Computed values

With r²SCAN+rVV10, we obtain for Sr2GeSe2S2 (space group Ama2) a calculated volume deformation potential of the minimum direct band gap of -0.71 eV and a hydrostatic bulk modulus of 38.8 GPa.
Calculations on Zn3Ta2O8 (space group C2/c) with r²SCAN yield a calculated volume deformation potential of the minimum direct band gap of -4.40 eV and a hydrostatic bulk modulus of 129 GPa.
With r²SCAN+rVV10, we obtain for wurtzite aluminum antimonide (space group P6_3mc) a calculated volume deformation potential of the minimum direct band gap of -2.79 eV and a hydrostatic bulk modulus of 57.3 GPa. Measurements on AlSb (zincblende, F-43m) find a bulk modulus of 58 GPa.
Calculations on Pd2HfF8 (space group C2/m) with r²SCAN yield a calculated volume deformation potential of the minimum direct band gap of -0.06 eV, a logarithmic volume derivative of the magnetic moment of 0.04 and a hydrostatic bulk modulus of 34.2 GPa.
Calculations on Li5NI2 (space group Immm) with r²SCAN yield a calculated volume deformation potential of the minimum direct band gap of 1.61 eV and a hydrostatic bulk modulus of 24.0 GPa.
With r²SCAN+U, we obtain for BiCoO(PO4) (space group P2_1/c) a calculated volume deformation potential of the minimum direct band gap of 0.98 eV, a logarithmic volume derivative of the magnetic moment of 0.00 and a hydrostatic bulk modulus of 88.3 GPa.
Calculations on Bi2SnTe4 (space group R-3m) with r²SCAN+rVV10 yield a calculated volume deformation potential of the minimum direct band gap of 4.22 eV and a hydrostatic bulk modulus of 29.9 GPa. As measured, it has a bulk modulus of 35 GPa (synchrotron powder XRD in a diamond anvil cell).
With r²SCAN, we obtain for Ca2La3Sb3O14 (space group R-3m) a calculated volume deformation potential of the minimum direct band gap of -5.89 eV and a hydrostatic bulk modulus of 153 GPa.
Calculations on Gd3CI3 (space group P2_1/m) with r²SCAN+rVV10 yield a calculated volume deformation potential of the minimum direct band gap of 0.76 eV, a logarithmic volume derivative of the magnetic moment of 0.03 and a hydrostatic bulk modulus of 35.1 GPa.